Simulation summary

r²SCAN predicts that tetragonal La8Rh5Ir (I-4) has a mean Bader charge (La) of 1.26 e, a mean Bader charge (Rh) of -1.64 e and a mean Bader charge (Ir) of -1.87 e.
r²SCAN predicts that Zn2SiO4 (I-42m) has an energy above hull of 30 meV/atom, a cohesive energy of 4.94 eV/atom and a density of 4.31 g/cm³. Experimentally, Zn2SiO4 (willemite, R-3) has a density of 4.04 g/cm³ (specific gravity of natural mineral).
r²SCAN predicts that tetragonal TiAl14 (P42/mnm) has a mean Bader basin volume (Ti) of 12.1 Å³ and a mean Bader basin volume (Al) of 16.6 Å³.
r²SCAN predicts that monoclinic RhP3O9 (Cc) has a field gradient Vzz (Rh) of 0.96 ×10²¹ V/m² and a field gradient's asymmetry (Rh) of 0.41.
r2SCAN+rVV10 gives Ba4OS3 (Pmm2) (remark: has imaginary modes; without LO-TO splitting) a highest zone-center phonon of 270 cm⁻¹.
r²SCAN predicts that monoclinic Rh3PtSn4 (Pm) has a plasma frequency of 5.08 eV, a rms Fermi velocity of 7.28 ×10⁵ m/s, a resistivity times mean free path of 14.5 ×10⁻¹⁶ Ω m², a lowest plasma frequency of 3.27 eV, a highest plasma frequency of 6.11 eV and a resistivity times mean free path along best axis of 10.0 ×10⁻¹⁶ Ω m².
r2SCAN+rVV10 predicts that Pnnm CaCl2(010) on Fm-3m KCl(100) has a work of separation of 0.182 J/m², a shortest distance across of 2.82 Å and an interface dipole of 1.09 eV.
r2SCAN+SOC predicts that orthorhombic Fe3Rh3Pt2 (Pmmm) has a magnetic anisotropy constant of 2.06 MJ/m³, a magnetic anisotropy energy of 0.47 meV per magnetic atom, a magnetic hardness parameter of 4.78, a bound on the energy product of 23 kJ/m³ and a spin magnetisation of 0.34 T.
r2SCAN+rVV10 shifted to the HSE06 gap predicts that Ba2Bi (P4/nmm) has a calculated onset above band gap of 0.29 eV, an onset of direct absorption at 10 per μm of 1.04 eV, a direct absorption at 589 nm of 14 per μm and an efficiency of an ideal solar cell 0.5 μm thick by direct absorption of 7.8 %.
r2SCAN+SOC gives Cs2In3 (I4/mmm) (remark: The undoped crystal's own electrons and holes change the coefficient by 10 μV/K or more up to 10²⁰ per cm³ at 300 K, up to 10²⁰ at 600 K and up to 10²⁰ at 900 K, and the second set's often at heavier doping and lower temperature too. Those values, of which some even have their sign reversed, hang on the overlap, and on giving electrons and holes the same relaxation time. r2SCAN can close a real gap. HSE06 gives these bands a gap of 0.16 eV) a undoped conductivity over relaxation time (a, 300 K) of 5.2 ×10¹⁸ per Ω m s, a undoped conductivity over relaxation time (a, 600 K) of 9.9 ×10¹⁸ per Ω m s, a undoped conductivity over relaxation time (a, 900 K) of 14 ×10¹⁸ per Ω m s, a undoped conductivity over relaxation time (c, 300 K) of 0.26 ×10¹⁸ per Ω m s, a undoped conductivity over relaxation time (c, 600 K) of 0.87 ×10¹⁸ per Ω m s and a undoped conductivity over relaxation time (c, 900 K) of 2.2 ×10¹⁸ per Ω m s.
r²SCAN predicts that monoclinic Pd5Pt2 (C2/m) has a magnetic moment of 0.41 μB per atom.
r²SCAN gives UNiGa5 (P4/mmm) a states at Fermi level with spin-orbit coupling of 0.47 per eV per atom.
r2SCAN+rVV10 with HSE06 band edges gives the N_Se defect in orthorhombic Y2TeSe2 (Immm) (in the growth that favours it most) (remark: further charges may be stable) a formation energy with Fermi level in mid gap of 1.12 eV.
r²SCAN gives BaAg6Ga2 (P4/mmm) a quadrupole coupling size (Ga) of 2.98 MHz and a highest NQR line (Ga) of 1.49 MHz.
GGA-PBE gives CaCl2-type CaBr2 (Pnnm) a lattice constant a of 6.689 Å, a lattice constant b of 6.975 Å and a lattice constant c of 4.379 Å. Experimentally, CaBr2 (Pnnm) has a = 6.584, b = 6.871, c = 4.342 Å (diffraction, on the paper's own axes).
r²SCAN predicts that orthorhombic CaY2O4 (Cmcm) has a nearest neighbours (Y–O) of 2.20 Å and a nearest neighbours (Ca–O) of 2.29 Å.
r2SCAN+rVV10 predicts that a random alloy of Cu2Cd0.5Zn0.5GeTe4 (I-42m) has a volume of 27.5 Å³ per atom.
r2SCAN+U+rVV10 predicts that trigonal TlCoSbCl6 (P312) has an effective density of valence states at 300 K of 4.8e+19 per cm³, a distance to the next valence band of its spin of 0.96 eV and a distance to the valence top of the other spin of 0.10 eV.
r2SCAN+rVV10 predicts that C20H19F (P-1) has an electrons per atom (filled shells, C 2p) of 2.9, a band centre from the valence band top (filled shells, C 2p) of -4.60 eV, an electrons per atom (filled shells, H 1s) of 0.7, a band centre from the valence band top (filled shells, H 1s) of -5.24 eV, an electrons per atom (filled shells, F 2p) of 5.3 and a band centre from the valence band top (filled shells, F 2p) of -6.07 eV.
r²SCAN predicts that trigonal Ag2CrS2F (P-3m1) has a bulk over shear modulus of 5.63, a longitudinal sound speed of 4.21 km/s, a transverse sound speed of 1.59 km/s, a mean sound speed of 1.81 km/s, a Debye temperature of 212 K and a minimum lattice thermal conductivity of 0.64 W/(m K).
revTPSS gives monoclinic V2Al3 (C2/m) (+2% uniaxial strain along [001], other dimensions held) a density of states within about 0.2 eV of the Fermi level of 0.395 states/eV per atom.
r2SCAN+rVV10 predicts that 119Sn Mössbauer spectroscopy of tetragonal HgSn2Bi2 (P4/mbm) has an isomer shift against CaSnO3 or SnO2 (Sn) of 2.85 mm/s, a quadrupole splitting (Sn) of -0.27 mm/s, a field gradient Vzz (Sn) of 3.20 ×10²¹ V/m² and a field gradient's asymmetry (Sn) of 0.03.
HSE predicts that orthorhombic La2CuInS5 (Cmc21) has a calculated band gap of 1.06 eV.
PET-OMat-S (machine-learned potential) predicts that tetragonal TaHgCu (P4/nmm) has an elastic constant C11 of 170.9 GPa, an elastic constant C12 of 82.80 GPa, an elastic constant C13 of 65.14 GPa, an elastic constant C33 of 94.21 GPa and an elastic constant C44 of 3.88 GPa.
r²SCAN predicts that Au on amorphous ZrO2 (remark: a learned potential made the glass; this method failed a lab check: effective work function on HfO₂) has an effective work function of 4.901 eV.
r2SCAN+rVV10 gives P63/mmc WS2(0001) on F-43m AlAs(110) a work of separation of 0.25 J/m², a shortest distance across of 3.47 Å and an interface dipole of 0.05 eV.
r2SCAN with HSE06 band edges gives the O_S defect in B1 magnesium sulfide (in the growth that favours it most) a formation energy with Fermi level at valence band top (charge +2) of 1.42 eV, a formation energy with Fermi level at valence band top (charge +1) of 1.39 eV, a formation energy with Fermi level at valence band top (charge 0) of 1.46 eV, a formation energy with Fermi level at valence band top (charge -1) of 5.66 eV and a formation energy with Fermi level at valence band top (charge -2) of 9.88 eV.
r²SCAN gives tetragonal CrMn3Ni12 (P4/mmm) a plasma frequency of 4.36 eV, a rms Fermi velocity of 3.84 ×10⁵ m/s, a resistivity times mean free path of 11.4 ×10⁻¹⁶ Ω m², a lowest plasma frequency of 4.07 eV, a highest plasma frequency of 4.50 eV and a resistivity times mean free path along best axis of 10.4 ×10⁻¹⁶ Ω m².
r²SCAN predicts that trigonal K3NaCr2O8 (P-3m1) has an electron effective mass of 8.20 electron masses.
r²SCAN gives monoclinic iron germanide (C2/m) a nearest neighbours (Fe–Ge) of 2.45 Å and a nearest neighbours (Fe–Fe) of 2.47 Å.
r²SCAN predicts that the Mo_S^{0} defect (next to 2 Mo and 1 W) in a sheet of ZrWMoS6 (27-atom cell, from the pure elements) has a formation energy of 3.59 eV.
r²SCAN gives orthorhombic Pt5Cu2Ge (Pbam) a density of 17.07 g/cm³, an energy above competing phases of 11 meV/atom, a cohesive energy of 5.26 eV/atom and a states at Fermi level of 0.65 per eV per atom.